Within PET-OMAD-S (machine-learned potential), CsK$_3$Cl$_4$ (cesium potassium chloride) (space group Pm$\bar{3}$m, No. 221) is found to have a mean linear thermal expansion coefficient at 300 K of 37.81 10⁻⁶/K, a mean Grüneisen parameter at 300 K of 1.630, a heat capacity at constant pressure at 300 K of 206.56 J/(mol K) and an entropy at 298.15 K of 376.48 J/(mol K).
Within DFT (PBEsol), intermetallic CrW (space group Pm$\bar{3}$m, No. 221) is found to have a mean linear thermal expansion coefficient at 300 K of 5.211 10⁻⁶/K, a mean Grüneisen parameter at 300 K of 1.672, a heat capacity at constant pressure at 300 K of 46.46 J/(mol K) and an entropy at 298.15 K of 54.84 J/(mol K).
CsCl-type RuSi (space group Pm$\bar{3}$m, No. 221) was studied in DFT (PBEsol), where its mean linear thermal expansion coefficient at 300 K equals 7.961 10⁻⁶/K, its mean Grüneisen parameter at 300 K equals 2.248, its heat capacity at constant pressure at 300 K equals 44.78 J/(mol K) and its entropy at 298.15 K equals 46.94 J/(mol K).
Within PET-OMAD-S (machine-learned potential), zinc-blende GaP (space group F-43m) is found to have a mean linear thermal expansion coefficient at 300 K of 4.855 10⁻⁶/K, a mean Grüneisen parameter at 300 K of 0.631, a heat capacity at constant pressure at 300 K of 44.02 J/(mol K) and an entropy at 298.15 K of 54.14 J/(mol K). Experimentally, it has a linear thermal expansion coefficient of 5.3 10⁻⁶/K (zincblende, 300 K), a Grüneisen parameter of 0.76 (high-temperature value, thermal expansion), a heat capacity of 44.4 J/(mol K) (298 K) and a standard entropy of 52.3 J/(mol K) (298 K).
clausthalite (PbSe) was studied in PET-OMAD-S (machine-learned potential), where its mean linear thermal expansion coefficient at 300 K equals 21.85 10⁻⁶/K, its mean Grüneisen parameter at 300 K equals 2.177, its heat capacity at constant pressure at 300 K equals 51.32 J/(mol K) and its entropy at 298.15 K equals 105.00 J/(mol K). In the lab, it shows a linear thermal expansion coefficient of 19.4 10⁻⁶/K (295 K), a Grüneisen parameter of 1.65 (NaCl type), a heat capacity of 50.2 J/(mol K) and a standard entropy of 102.5 J/(mol K) (298 K).
cubic GaSb (at a pressure of 1 GPa) was studied in DFT (PBEsol), where its mean linear thermal expansion coefficient at 300 K equals 5.399 10⁻⁶/K, its mean Grüneisen parameter at 300 K equals 0.654, its heat capacity at constant pressure at 300 K equals 47.62 J/(mol K) and its entropy at 298.15 K equals 76.82 J/(mol K). As measured, GaSb (F-43m) at ambient pressure has a Grüneisen parameter of 0.75 (high-temperature value, thermal expansion), a heat capacity of 11.6 cal/(mol K) (298 K, calorimetry) and a standard entropy of 18.18 cal/(mol K) (298.15 K). As measured, GaSb (zincblende, F-43m) at ambient pressure has a linear thermal expansion coefficient of 6.9 10⁻⁶/K (300 K).
Within DFT (PBEsol), intermetallic TiMo (space group Pm$\bar{3}$m, No. 221) is found to have a mean linear thermal expansion coefficient at 300 K of 8.828 10⁻⁶/K, a mean Grüneisen parameter at 300 K of 1.842, a heat capacity at constant pressure at 300 K of 49.88 J/(mol K) and an entropy at 298.15 K of 68.48 J/(mol K).
Within DFT (PBEsol), ZnHgTe$_2$ (zinc mercury telluride) (space group P$\bar{4}$m2, No. 115) is found to have a mean linear thermal expansion coefficient at 300 K of 7.049 10⁻⁶/K, a mean Grüneisen parameter at 300 K of 0.762, a heat capacity at constant pressure at 300 K of 97.56 J/(mol K) and an entropy at 298.15 K of 187.80 J/(mol K).
diamond cubic Si (space group Fd-3m) was studied in PET-OMAD-S (machine-learned potential), where its mean linear thermal expansion coefficient at 300 K equals 2.056 10⁻⁶/K, its mean Grüneisen parameter at 300 K equals 0.327, its heat capacity at constant pressure at 300 K equals 20.10 J/(mol K) and its entropy at 298.15 K equals 20.09 J/(mol K). Experiment gives it a linear thermal expansion coefficient of 2.5 10⁻⁶/K (fcc, 293 K), a Grüneisen parameter of 0.44 (single crystal, 300 K), a heat capacity of 20 J/(mol K) (300 K) and a standard entropy of 19 J/(mol K) (cubic).
rock-salt NaH (at a pressure of 3 GPa) was studied in DFT (PBE), where its mean linear thermal expansion coefficient at 300 K equals 22.85 10⁻⁶/K, its mean Grüneisen parameter at 300 K equals 1.107, its heat capacity at constant pressure at 300 K equals 33.08 J/(mol K) and its entropy at 298.15 K equals 34.82 J/(mol K). As measured, NaH (Fm-3m) at ambient pressure has a linear thermal expansion coefficient of 64 10⁻⁶/K (300 to 673 K) and a heat capacity of 36.4 J/(mol K) (298.15 K, evaluated compilation). As measured, NaH (cubic, Fm-3m) at ambient pressure has a standard entropy of 40 J/(mol K) (298 K).
B2 IrAl was studied in DFT (PBEsol), where its mean linear thermal expansion coefficient at 300 K equals 7.691 10⁻⁶/K, its mean Grüneisen parameter at 300 K equals 2.071, its heat capacity at constant pressure at 300 K equals 45.42 J/(mol K) and its entropy at 298.15 K equals 54.46 J/(mol K).
zinc-blende InP (space group F-43m) (at 6 GPa) was studied in DFT (PBEsol), where its mean linear thermal expansion coefficient at 300 K equals 0.940 10⁻⁶/K, its mean Grüneisen parameter at 300 K equals 0.168, its heat capacity at constant pressure at 300 K equals 44.34 J/(mol K) and its entropy at 298.15 K equals 63.26 J/(mol K). When InP (F-43m) at ambient pressure is measured, the Grüneisen parameter is 0.6 (high-temperature value, thermal expansion), the heat capacity is 47.28 J/(mol K) and the standard entropy is 59.8 J/(mol K) (298 K). When InP (cubic, F-43m) at ambient pressure is measured, the linear thermal expansion coefficient is 4.75 10⁻⁶/K (single crystal, 300 K).
Within DFT (PBEsol), rock-salt NaBr (space group Fm$\bar{3}$m, No. 225) is found to have a mean linear thermal expansion coefficient at 300 K of 38.79 10⁻⁶/K, a mean Grüneisen parameter at 300 K of 1.661, a heat capacity at constant pressure at 300 K of 51.36 J/(mol K) and an entropy at 298.15 K of 85.72 J/(mol K). When it is measured, the linear thermal expansion coefficient is 43 10⁻⁶/K (NaCl type), the Grüneisen parameter is 1.72 (NaCl structure, 298 K, thermal expansion data), the heat capacity is 51.4 J/(mol K) (298 K) and the standard entropy is 86.8 J/(mol K) (298.15 K, evaluated compilation).
Ba$_3$SrTe$_4$ (barium strontium telluride) (space group Pm$\bar{3}$m, No. 221) was studied in PET-OMAD-S (machine-learned potential), where its mean linear thermal expansion coefficient at 300 K equals 18.06 10⁻⁶/K, its mean Grüneisen parameter at 300 K equals 1.718, its heat capacity at constant pressure at 300 K equals 202.32 J/(mol K) and its entropy at 298.15 K equals 400.24 J/(mol K).
rock-salt SnSb was studied in PET-OMAD-S (machine-learned potential), where its mean linear thermal expansion coefficient at 300 K equals 18.98 10⁻⁶/K, its mean Grüneisen parameter at 300 K equals 2.152, its heat capacity at constant pressure at 300 K equals 50.84 J/(mol K) and its entropy at 298.15 K equals 92.64 J/(mol K). When SnSb (phase not stated) is measured, the linear thermal expansion coefficient is 15.8 10⁻⁶/K (298 K).
Within PET-OMAD-S (machine-learned potential), BeZnS$_2$ (beryllium zinc sulfide) (space group P$\bar{4}$m2, No. 115) is found to have a mean linear thermal expansion coefficient at 300 K of 6.291 10⁻⁶/K, a mean Grüneisen parameter at 300 K of 0.774, a heat capacity at constant pressure at 300 K of 82.32 J/(mol K) and an entropy at 298.15 K of 88.68 J/(mol K).
rock-salt CaSe (space group Fm$\bar{3}$m, No. 225) was studied in DFT (PBEsol), where its mean linear thermal expansion coefficient at 300 K equals 14.68 10⁻⁶/K, its mean Grüneisen parameter at 300 K equals 1.474, its heat capacity at constant pressure at 300 K equals 48.48 J/(mol K) and its entropy at 298.15 K equals 69.78 J/(mol K). In experiments on CaSe (Fm-3m), the heat capacity is 11.5 cal/(mol K) (298.15 K) and the standard entropy is 67 J/(mol K) (B1, 298.15 K).
rock-salt TaC (space group Fm$\bar{3}$m, No. 225) was studied in DFT (PBE), where its mean linear thermal expansion coefficient at 300 K equals 5.973 10⁻⁶/K, its mean Grüneisen parameter at 300 K equals 2.103, its heat capacity at constant pressure at 300 K equals 38.04 J/(mol K) and its entropy at 298.15 K equals 43.24 J/(mol K). As measured, it has a linear thermal expansion coefficient of 6.61 10⁻⁶/K (face-centred cubic), a heat capacity of 36.8 J/(mol K) (B1, 298 K) and a standard entropy of 10.1 cal/(mol K) (S(298.15 K) - S(0 K)).
Al$_3$Ba$_3$Si$_2$GeH$_3$ (space group R3, No. 146) was studied in DFT (PBEsol), where its mean linear thermal expansion coefficient at 300 K equals 11.80 10⁻⁶/K, its mean Grüneisen parameter at 300 K equals 1.153, its heat capacity at constant pressure at 300 K equals 225.2 J/(mol K) and its entropy at 298.15 K equals 300.0 J/(mol K).
Sc2AlIn5 (space group I4/mmm) was studied in DFT (PBEsol), where its mean linear thermal expansion coefficient at 300 K equals 18.25 10⁻⁶/K, its mean Grüneisen parameter at 300 K equals 1.994, its heat capacity at constant pressure at 300 K equals 201.12 J/(mol K) and its entropy at 298.15 K equals 314.32 J/(mol K).
rock-salt SnTe (space group Fm-3m) was studied in DFT (PBEsol), where its mean linear thermal expansion coefficient at 300 K equals 18.39 10⁻⁶/K, its mean Grüneisen parameter at 300 K equals 2.018, its heat capacity at constant pressure at 300 K equals 50.86 J/(mol K) and its entropy at 298.15 K equals 99.88 J/(mol K). As measured, SnTe (Fm-3m) has a linear thermal expansion coefficient of 21 10⁻⁶/K (cubic, 270 K), a heat capacity of 51.5 J/(mol K) (298.15 K) and a standard entropy of 101 J/(mol K) (298 K).
AlB2-type TiB2 (space group P6/mmm) was studied in DFT (PBEsol), where its mean linear thermal expansion coefficient at 300 K equals 4.628 10⁻⁶/K, its mean Grüneisen parameter at 300 K equals 1.274, its heat capacity at constant pressure at 300 K equals 43.65 J/(mol K) and its entropy at 298.15 K equals 26.913 J/(mol K). In experiments on TiB2 (P6/mmm), the linear thermal expansion coefficient is 8 10⁻⁶/K, the heat capacity is 44.3 J/(mol K) (298 K) and the standard entropy is 28.5 J/(mol K) (298.15 K).
Within DFT-LDA, LiI (lithium iodide) (space group Fm$\bar{3}$m, No. 225) is found to have a mean linear thermal expansion coefficient at 300 K of 41.74 10⁻⁶/K, a mean Grüneisen parameter at 300 K of 2.010, a heat capacity at constant pressure at 300 K of 51.18 J/(mol K) and an entropy at 298.15 K of 80.26 J/(mol K). In the lab, LiI (Fm-3m) shows a linear thermal expansion coefficient of 58 10⁻⁶/K (273 K), a Grüneisen parameter of 2.19 (NaCl structure, from thermal data), a heat capacity of 51 J/(mol K) (298 K) and a standard entropy of 86.8 J/(mol K) (298.15 K, evaluated compilation).
rock-salt KCl (space group Fm-3m) was studied in PET-OMAD-S (machine-learned potential), where its mean linear thermal expansion coefficient at 300 K equals 40.21 10⁻⁶/K, its mean Grüneisen parameter at 300 K equals 1.635, its heat capacity at constant pressure at 300 K equals 51.50 J/(mol K) and its entropy at 298.15 K equals 84.20 J/(mol K). In the lab, it shows a linear thermal expansion coefficient of 36.6 10⁻⁶/K (300 K), a Grüneisen parameter of 1.45 (283 K), a heat capacity of 51.3 J/(mol K) (298 K) and a standard entropy of 82.59 J/(mol K) (298.15 K).